chalcopyrite AgGaSe2 (I-42d): calculated and measured properties

Melting point
- experiment: 847 °C, or 1120 K
- experiment: 850 °C, or 1123 K (chalcopyrite)
- experiment: 856 °C, or 1129 K (chalcopyrite)
- calculated, r2SCAN meta-GGA: 1112 K

Cohesive energy
- experiment: 3.651 eV per atom (mass spectrometry)
- calculated, AFQMC on cohesion (with the RPA's size correction): 3.313 eV/atom
- calculated, DFT (PBE): 3.05 eV/atom
- calculated, r2SCAN meta-GGA: 3.23 eV/atom
- calculated, the RPA on formation and cohesion (on r²SCAN's orbitals): 3.1 eV/atom
- calculated, r²SCAN+rVV10: 3.42 eV/atom

Lattice constant a
- experiment: 5.985 Å (chalcopyrite, 298 K)
- experiment: 5.973 Å (chalcopyrite)
- calculated, MS2: 5.97 Å
- calculated, HSE06 hybrid DFT: 6.028 Å
- calculated, PBE0: 6.026 Å
- calculated, DFT (PBE): 6.047 Å
- calculated, revPBE: 6.118 Å
- calculated, rev-vdW-DF2: 6.003 Å
- calculated, DFT-LDA: 5.836 Å
- calculated, SCAN: 5.981 Å
- calculated, DFT (PBEsol): 5.918 Å
- calculated, HSEsol: 5.941 Å
- calculated, r²SCAN-L: 6.062 Å
- calculated, r2SCAN meta-GGA: 6.014 Å
- calculated, r²SCAN+D3: 5.986 Å
- calculated, revPBE+D3: 5.982 Å

Lattice constant c
- experiment: 10.85 Å (chalcopyrite)
- experiment: 10.9 Å (chalcopyrite, 298 K)
- experiment: 10.884 Å
- calculated, PBE+D3: 11.03 Å
- calculated, BEEF-vdW: 11.25 Å
- calculated, r2SCAN meta-GGA: 11 Å
- calculated, LAK: 11.11 Å
- calculated, DFT-LDA: 11.02 Å
- calculated, DFT (PBEsol): 11.11 Å
- calculated, B3LYP: 11.27 Å
- calculated, DFT (PBE): 11.27 Å
- calculated, r²SCAN0: 10.93 Å
- calculated, rVV10: 11.3 Å
- calculated, PBE0: 11.05 Å
- calculated, HSE06 hybrid DFT: 11.06 Å
- calculated, optB88-vdW: 11.21 Å
- calculated, r²SCAN+D4: 10.93 Å

Formation energy
- experiment: -239.4 kJ/mol, or -0.6203 eV/atom (formation enthalpy, 298 K, EMF)
- calculated, PBE0: -0.591 eV/atom
- calculated, DFT-LDA: -0.396 eV/atom
- calculated, DFT (PBE): -0.454 eV/atom
- calculated, AM05: -0.426 eV/atom
- calculated, r²SCAN+rVV10: -0.515 eV/atom
- calculated, rVV10: -0.398 eV/atom
- calculated, PBE+D3: -0.398 eV/atom
- calculated, vdW-DF2: -0.453 eV/atom
- calculated, PET-OMAD-S (machine-learned potential): -0.41 eV/atom
- calculated, r2SCAN meta-GGA: -0.542 eV/atom
- calculated, HSE06 hybrid DFT: -0.581 eV/atom
- calculated, vdW-DF-cx: -0.377 eV/atom
- calculated, DFT (PBEsol): -0.412 eV/atom
- calculated, SCAN: -0.479 eV/atom

Entropy at 300 K
- experiment: 159.6 J/(mol K) (standard entropy, 298 K, EMF)
- calculated, DFT (PBEsol): 162.9 J/(K mol AgGaSe2)
- calculated, PET-OMAD-S (machine-learned potential): 165 J/(K mol AgGaSe2)
- calculated, r2SCAN meta-GGA: 164 J/(K mol AgGaSe2)

Bulk modulus
- experiment: 54.8 GPa (chalcopyrite)
- calculated, HSE06 hybrid DFT: 54.7 GPa
- calculated, optB86b-vdW: 54.1 GPa
- calculated, MS2: 56.8 GPa
- calculated, vdW-DF2: 40 GPa
- calculated, DFT (PBEsol): 60.42 GPa
- calculated, PET-OMAD-S (machine-learned potential): 56.77 GPa
- calculated, DFT-LDA: 66.7 GPa
- calculated, PBE+D3: 55.8 GPa
- calculated, revPBE: 44.7 GPa
- calculated, PBE0: 55.5 GPa
- calculated, DFT (PBE): 50.4 GPa
- calculated, r2SCAN meta-GGA: 57.65 GPa
- calculated, r²SCAN+rVV10: 60 GPa
- calculated, B3LYP: 47.4 GPa

Band gap
- experiment: 1.7 eV (optical absorption edge)
- experiment: 1.8 eV (powder, optical band gap)
- experiment: 1.83 eV (direct)
- experiment: 1.77 eV (optical transmission edge)
- calculated, RPBE: 0.28 eV
- calculated, DFT (PBEsol): 0.23 eV
- calculated, vdW-DF3-opt1: 0.15 eV
- calculated, mBJ: 1.38 eV
- calculated, B3PW91: 1.62 eV
- calculated, TASK: 1.50 eV
- calculated, vdW-DF-C09: 0.29 eV
- calculated, r2SCAN meta-GGA: 0.82 eV
- calculated, HSE06 hybrid DFT: 1.40 eV
- calculated, PBE0: 2.01 eV
- calculated, GW (G0W0 from HSE06): 1.69 eV
- calculated, GW (G0W0 from PBEsol): 0.98 eV
- calculated, DD-r²SCANH: 1.56 eV
- calculated, DFT (PBE): 0.21 eV

C44
- experiment: 21.2 GPa (inelastic neutron scattering)
- calculated, DFT (PBE): 14.94 GPa
- calculated, r²SCAN0: 23.8 GPa
- calculated, rev-vdW-DF2: 16.6 GPa
- calculated, r2SCAN meta-GGA: 20.6 GPa
- calculated, PBE0: 25.1 GPa
- calculated, HSE06 hybrid DFT: 25.1 GPa
- calculated, r²SCAN+rVV10 and r²SCAN: 13.9 GPa
- calculated, HSEsol: 25.8 GPa
- calculated, optB86b-vdW: 13.4 GPa
- calculated, PET-MAD-S 1.6+D3(BJ) (machine-learned potential): 19.39 GPa
- calculated, revPBE: 22.8 GPa
- calculated, DFT-LDA: 25.9 GPa
- calculated, rVV10: 17.4 GPa
- calculated, DFT (PBEsol): 23.38 GPa

C13
- experiment: 52.6 GPa (inelastic neutron scattering)
- calculated, HSE06 hybrid DFT: 46.6 GPa
- calculated, rVV10: 44 GPa
- calculated, SCAN: 51 GPa
- calculated, vdW-DF3-opt2: 48.1 GPa
- calculated, DFT-LDA: 57.48 GPa
- calculated, DFT (PBE): 42.7 GPa
- calculated, r²SCAN0: 51.5 GPa
- calculated, r2SCAN meta-GGA: 50.2 GPa
- calculated, OFR2: 53.2 GPa
- calculated, PBE0: 47.4 GPa
- calculated, r²SCAN+rVV10 and r²SCAN: 53.9 GPa
- calculated, r²SCAN+rVV10: 52.9 GPa
- calculated, DFT (PBEsol): 52.19 GPa
- calculated, revPBE: 37.3 GPa